{"compound": "CoAg₃Sn₄", "space_group": "P3̄m1", "method": "BLYP", "calculated energy gap [eV]": 0.00}
{"compound": "C₄H₁₄Br₄N₂Pb", "space_group": "P1̄", "system": "(001) facet, 2 Br termination above 2 Pb, 2 Br, 2 H, 2 H and N, from the bulk band edges", "method": "HSE06", "surface ionization energy [eV]": 6.39}
{"compound": "Ce2MnO2S2", "space_group": "C2/m", "method": "r2SCAN", "energy above the convex hull [meV/atom]": 55, "cohesive energy per atom [eV atom⁻¹]": 5.94, "density ρ [g/cc]": 5.55}
{"compound": "Fe2Ni3Pd4", "space_group": "C2/m", "method": "PBEsol+DMFT", "largest long-lived d-shell local moment in the paramagnetic state [μB]": 2.813, "largest instantaneous d-electron local moment [μB]": 2.953}
{"compound": "Cs₃NaZn₂Sn₂", "space_group": "Pm", "method": "r2SCAN", "energy above the convex hull [meV/atom]": 46, "cohesive energy per atom [eV atom⁻¹]": 1.78, "density ρ [g/cc]": 4.05, "energy of formation including the spin-orbit interaction [eV atom⁻¹]": -0.211}
{"compound": "C₁₄H₁₀CuN₄O₆S₂", "space_group": "P1̄", "method": "r²SCAN+rVV10", "a-axis hole mass m_h,a [m₀]": 2.2}
{"compound": "Sr₃Ga₃SbSi₂O₁₄", "space_group": "P321", "system": "aluminum atom occupying a silicon lattice site, at the allowed chemical potentials that minimize its formation energy", "method": "r²SCAN with HSE06 band edges", "defect formation energy ΔH_D,q (q = +2, E_F = E_V) [eV]": 1.40, "defect formation energy ΔH_D,q (q = +1, E_F = E_V) [eV]": 1.08, "defect formation energy ΔH_D,q (q = 0, E_F = E_V) [eV]": 1.67, "defect formation energy ΔH_D,q (q = -1, E_F = E_V) [eV]": 3.14}
{"compound": "ScHf4Zn5", "space_group": "P4/mmm", "system": "(110) surface, 4.6 Å film", "method": "r²SCAN+SOC", "calculated energy gap [eV]": 0.00}
{"compound": "Mg₄P₆ON₁₂", "space_group": "I4̄3m", "method": "r2SCAN", "mean Bader effective charge Q_B of Mg [e]": 1.74, "mean Bader effective charge Q_B of P [e]": 3.65, "mean Bader effective charge Q_B of O [e]": -1.74, "mean Bader effective charge Q_B of N [e]": -2.26}
{"compound": "Ba₃ZrAl₂O₉", "space_group": "P3̄m1", "method": "HSE06", "N(E) within ~0.4 eV of E_F [states/eV per atom]": 0.560, "highest zone-center phonon frequency of the computed cell [cm^-1]": 726.2}
{"compound": "AlNbO4", "space_group": "Pbcn", "method": "r2SCAN", "bulk/shear modulus ratio": 2.08, "compressional wave velocity [km/s]": 8.98, "S-wave velocity V_S [km/s]": 4.87, "v_m [km/s]": 5.43, "Θ_D [K]": 749, "minimum phonon thermal conductivity [W/mK]": 2.2}
{"compound": "Mg₄Zn₃O₇", "space_group": "I4/mmm", "method": "PBEsol", "wavenumber of the lowest-lying optical phonon at the Brillouin zone centre (negative if imaginary) [cm^-1]": 91.65, "direction-averaged optical dielectric constant": 4.024, "orientation-averaged phonon thermal conductivity at 300 K [W/mK]": 11.11, "in-plane (⊥ c) lattice thermal conductivity at 300 K [W/mK]": 12.68, "mean κ_lat of the monoisotopic crystal at T = 300 K [W/mK]": 11.33, "n_avg (long-wavelength limit, mean over directions)": 2.006, "experiment": "Mg4Zn3O7 (alloy, Fm-3m): refractive index 1.89 (film, at 400 nm, transmission)"}